Simulation summary

We ran r²SCAN+rVV10 on SbSe2 in Cm and found that its me* (DOS) is 0.21 m₀, its electron effective density of states (Nc) at room temperature is 2.3e+18 per cm³, its energy separation to the next conduction band is 0.66 eV, its mh* is 0.45 m₀, its m*_DOS,h is 0.54 m₀ and its effective valence band density of states (300 K) is 9.9e+18 per cm³.
We ran r²SCAN+rVV10 on C₇H₄OCl₂ in P2₁ and found that its atomic volume is 12.1 Å3/atom. In experiments on it, the volume is 12.56 Å³/atom (120 K, diffraction).
When Ba6Bi2SbI3 in C2/m is calculated with r²SCAN+rVV10, the unsigned quadrupole coupling constant (QCC) of Sb is 67.6 MHz and the maximum antimony nuclear quadrupole resonance (NQR) frequency is 20.3 MHz.
We ran HSE06 on C13H14N2O4S2 in P21 and found that its calculated energy band gap is 4.91 eV.
When ZnPd₂In in Fm3̄m is calculated with M06-SX, the atomic volume is 16.0 Å3/atom.
We ran r2SCAN on CaSc₃Pd₄ in R3̄m and found that its Im ε_inter at ħω = 0.5 eV is 42, its Im ε_inter at ħω = 0.75 eV is 30, its Im ε_inter at ħω = 1 eV is 30, its Im ε_inter at ħω = 1.25 eV is 19, its Im ε_inter at ħω = 1.5 eV is 10 and its Im ε_inter at ħω = 2 eV is 6.7.
We ran r2SCAN on Y4Cu2In5 in P2/m (remark: metallic, and in good metals electrons carry most of the heat) and found that its K/μ is 2.00, its vl is 4.06 km/s, its transverse speed of sound is 2.23 km/s, its mean sound speed is 2.48 km/s, its Debye temperature is 257 K and its κ_min is 0.57 W m⁻¹ K⁻¹.
When Tl₂HgSiSe₄ in I4̄2m is calculated with r²SCAN+rVV10, the Δa/a (%) per 1% ΔV/V is 0.40 and the percentage change in lattice constant c for a volume change of 1% is 0.21.
We ran r2SCAN on CrFe5Pt6 in Cmmm and found that its electric field gradient Vzz at Cr is -1.77 ×10²¹ V/m², its EFG asymmetry parameter η at the Cr site is 0.07, its unsigned quadrupole coupling constant (QCC) of Cr is 6.41 MHz and its maximum chromium nuclear quadrupole resonance (NQR) frequency is 3.21 MHz.
We ran r²SCAN+rVV10 on CrTa₄Se₄ in Pbam and found that its electric field gradient Vzz at Cr is 2.77 ×10²¹ V/m², its EFG asymmetry parameter η at the Cr site is 0.09, its unsigned quadrupole coupling constant (QCC) of Cr is 10.0 MHz and its maximum chromium nuclear quadrupole resonance (NQR) frequency is 5.03 MHz.
When Ca₆Si₂ON in Fm3̄m is calculated with r2SCAN, the Im ε_inter at ħω = 0.5 eV is 5.4, the Im ε_inter at ħω = 0.75 eV is 3.0, the Im ε_inter at ħω = 1 eV is 2.3, the Im ε_inter at ħω = 1.25 eV is 1.7, the Im ε_inter at ħω = 1.5 eV is 1.0 and the Im ε_inter at ħω = 2 eV is 2.0.
We ran r²SCAN+U on GaGeMoO₆ in P4₂nm and found that its me* is 2.60 m₀.